Electron affinity
- cesium: 46 kJ/mol
- barium: 14 kJ/mol
- xenon: no stable anion